Reported measurements

| compound | unit cell volume [Å³], measured |
|---|---|
| CuCl2 (C2/m, Z = 2, diffraction) | 131.5 |
| C8H5Fe2O6S2 (P-1, Z = 2, 293 K, diffraction) | 678.2 |
| ZnH16C4S2N2O8 (C2/m, Z = 4, 223 K, diffraction) | 1280 |
| Au5Cd8 (gamma-brass type (D8_2), I-43m, Z = 4) | 999.4 |
| ZrGeO4 (I41/a, 24 atoms per cell, diffraction) | 249.8 |
| MoSi2 (CrSi2 type, P6222, 9 atoms per cell, low-temperature phase) | 120.5 |
| C2H6N5Cl (P212121, 56 atoms per cell, 233 K, diffraction) | 621.8 |
| BaSm2NiO5 (Immm, 18 atoms per cell, diffraction) | 258.5 |